Computed values

PBEsol, harmonic predicts that LuRhGe (P-62m) has an ω_upper/ω_lower for the first phonon band gap (PBEsol, 1 if none) of 1.07, an E_ZPE from PBEsol phonons of 27.5 meV/atom, a PBEsol vibrational entropy S_vib at 298 K of 108.9 J/(mol K) and a harmonic lattice specific heat at 298 K computed with the PBEsol functional of 71.4 J/(mol K). r2SCAN+rVV10, harmonic gives TlCuS (P4/nmm) (element: Cu) a r2SCAN ratio of the top to the bottom of the first phonon gap (1 if gapless) of 1.25, a phonon zero-point energy computed with the r2SCAN functional of 20.9 meV/atom, a DFT (r2SCAN) vibrational entropy at T = 298 K of 143.4 J/(mol K), a lattice specific heat at 298 K in the harmonic approximation (r2SCAN) of 72.3 J/(mol K), an average vibrational frequency of Cu (r2SCAN) of 87 cm⁻¹ and a single-axis r.m.s. atomic displacement √⟨u²⟩ of Cu at T = 298 K (r2SCAN meta-GGA) of 0.218 angstrom. When TlCuS (P4/nmm) is measured, the standard entropy is 132.4 J/(mol K) (298 K, EMF of cells with a Cu+ solid electrolyte). a learned potential, harmonic, at constant volume, on a structure that the potential relaxed and DFT didn't predicts that PtSiSb (P21/c) (element: Sb) has a lattice specific heat Cv at 298 K (harmonic phonons, ML potential) of 67.8 J/(mol K). self-consistent phonons (a learned potential corrected by PBEsol, on DFT's structure as the potential relaxed it when warm) predicts that Pb2BrCl3 (R3m) (temperature: 300) has a vibrational Helmholtz free energy F_vib at room temperature from SCPH calculations with a PBEsol-corrected interatomic potential of -68.5 meV/atom, a phonon entropy Sph (300 K, SCPH, PBEsol-corrected machine-learning force field) of 282.6 J/(mol K) and a SCPH phonon stabilisation temperature with an interatomic potential corrected to PBEsol of 0.0 K.